{"compound": "Sr3SbP", "space_group": "Pnma", "system": "(100)-oriented surface, 2 Sr termination above Sb, from the bulk band edges", "method": "HSE06", "surface ionization potential [eV]": 2.63}
{"compound": "K2Zn13Te14", "space_group": "P4_2/nmc", "method": "r2SCAN+rVV10", "modulus of rigidity [GPa]": 22, "E-modulus [GPa]": 58}
{"compound": "Ca2CuAu3Al4", "space_group": "P-4m2", "method": "r²SCAN", "remark": "metallic, and in good metals electrons carry most of the heat", "ratio of bulk modulus to shear modulus": 3.72, "speed of sound (longitudinal) [km/s]": 4.08, "transverse wave speed cT [km/s]": 1.82, "average elastic wave velocity vm [km/s]": 2.05, "characteristic Debye temperature Θ [K]": 226, "amorphous limit of the lattice thermal conductivity [W/mK]": 0.59}
{"compound": "C18H26K2N2O4S4", "space_group": "P-1", "method": "r2SCAN+rVV10", "number of electrons in occupied 3p states per K atom": 6.0, "occupied K 3p band centre relative to the VBM [eV]": -12.63, "number of electrons in occupied 2p states per C atom": 2.8, "occupied C 2p band centre relative to the VBM [eV]": -5.62, "number of electrons in occupied 2p states per O atom": 5.0, "occupied O 2p band centre relative to the VBM [eV]": -4.90}
{"compound": "Sn2MnTe4", "space_group": "C2/m", "method": "r2SCAN+rVV10", "calculated bandgap [eV]": 0.00}
{"compound": "Pr3ReO8", "space_group": "P2_1/c", "method": "r²SCAN", "energy separation ΔE to the next valence band [eV]": 0.00}
{"compound": "Li2MnTeO6", "space_group": "R3", "system": "spins 120° spiral", "method": "HSE06", "magnetic moment [μ_B/atom]": 0.00}
{"compound": "RbMgInO3", "space_group": "Cmcm", "method": "r2SCAN + SOC", "SOC-induced valence-band spin splitting [meV]": 0.00, "valence-band spin-splitting coefficient α [eV Å]": 0.00, "spin splitting of the conduction band [meV]": 0.00, "spin-splitting parameter α of the conduction band [eV Å]": 0.00}
{"compound": "Co5O8", "space_group": "C2", "method": "HSE06", "calculated min. direct gap [eV]": 2.08}
{"compound": "Mn2RuN", "space_group": "R3m", "method": "r²SCAN", "free-carrier plasma frequency [eV]": 3.35, "Fermi velocity vF (rms) [×10⁵ m/s]": 2.91, "figure of merit ρ0λ [×10⁻¹⁶ Ω m²]": 13.8, "ωp,min [eV]": 2.93, "maximum plasma frequency [eV]": 3.54, "ρλ along the most favorable axis [×10⁻¹⁶ Ω m²]": 12.8}
{"compound": "Li4Sm3DyTe8", "space_group": "R-3m", "method": "r2SCAN+rVV10", "minimum lithium–tellurium bond distance d_min [Å]": 3.03, "minimum dysprosium–tellurium bond distance d_min [Å]": 3.08, "minimum samarium–tellurium bond distance d_min [Å]": 3.12}
{"compound": "La2Pd8P", "space_group": "Amm2", "method": "r²SCAN", "formation energy per atom [eV atom⁻¹]": -0.81}
{"compound": "MgTa2O6", "space_group": "P321", "method": "r²SCAN", "effective mass of electrons [m_e]": 2.30}
{"compound": "CaTiF6", "space_group": "R-3", "method": "PBEsol", "mean atomic volume [A^3/atom]": 17.4, "lab value": "CaTiF6 (R-3m): volume = 16.99 Å³/atom (diffraction)"}
{"compound": "Ta12O29(PO4)", "space_group": "C2", "method": "r²SCAN", "Ta 5d partial density of states at the Fermi level per eV per Ta atom": 0.002, "P 3p partial density of states at the Fermi level per eV per P atom": 0.002, "O 2p partial density of states at the Fermi level per eV per O atom": 0.25}
{"compound": "SrTiN2", "space_group": "P4/nmm", "system": "interstitial N, in the growth that favours it most", "method": "r2SCAN with HSE06 band edges", "formation energy in the +1 charge state with the Fermi level at the valence band maximum [eV]": 1.68, "formation energy in the 0 charge state with the Fermi level at the valence band maximum [eV]": 2.50, "formation energy in the -1 charge state with the Fermi level at the valence band maximum [eV]": 4.47}
{"compound": "NiMn2S4", "space_group": "C2/m", "method": "HSE06", "calculated bandgap [eV]": 0.00}
{"compound": "K2Be2Si6O15", "space_group": "Cmc21", "method": "r²SCAN", "elastic constant C44 [GPa]": 38.1, "elastic constant C55 [GPa]": 67.5, "elastic constant C66 [GPa]": 39.9}
{"compound": "amorphous La2Si2O7", "system": "Nb on La's site", "method": "HSE06", "remark": "this method missed its lab check; a learned potential made the glass", "SD of vertical charge transition level from E_VBM across defect sites (q: +2 → +1) [eV]": 0.24, "SD of vertical charge transition level from E_VBM across defect sites (q: +1 → +2) [eV]": 0.22, "SD of vertical charge transition level from E_VBM across defect sites (q: +1 → 0) [eV]": 0.11, "SD of vertical charge transition level from E_VBM across defect sites (q: 0 → +1) [eV]": 0.36, "SD of vertical charge transition level from E_VBM across defect sites (q: -1 → 0) [eV]": 0.36}
{"compound": "K2PbO3", "space_group": "Pnma", "method": "r2SCAN shifted to the HSE06 gap", "calculated absorption onset relative to the band gap [eV]": 0.06, "direct absorption onset at α = 10 μm⁻¹ [eV]": 3.40, "direct optical absorption coefficient α at λ = 589 nm [per μm]": 0.00, "limiting efficiency of a 0.5-micrometre-thick solar cell based on the direct absorption spectrum [%]": 6.7}
{"compound": "monoclinic Ga2O3", "system": "defect pair of a Cl substitutional on O and a Sn substitutional on Ga (Cl_O–Sn_Ga)", "method": "HSE06", "Eb ((Cl_O–Sn_Ga)^+2 formed from Cl_O^+1 + Sn_Ga^+1, positive if bound) [eV]": -0.87}
{"compound": "NH4AgMoS4", "space_group": "I-4", "method": "r2SCAN+rVV10", "remark": "has imaginary modes", "lowest phonon frequency ω_min (imaginary shown as negative) [cm-1]": -166, "highest lattice vibrational frequency [cm-1]": 3373, "highest LO phonon frequency at Γ [cm-1]": 3373}
{"compound": "MnCr2Se4", "space_group": "C2/m", "method": "GW (G0W0 from r2SCAN)", "calculated min. direct gap [eV]": 1.45, "calculated SOC-corrected band gap [eV]": 1.35, "quasi-particle pole strength at the valence band top": 0.73, "quasiparticle weight at the conduction band minimum": 0.69}
{"compound": "BaIr", "space_group": "P6_3/mmc", "method": "r2SCAN+rVV10", "imaginary part of the interband dielectric function at 3 eV": 12, "imaginary part of the interband dielectric function at 5 eV": 4.6}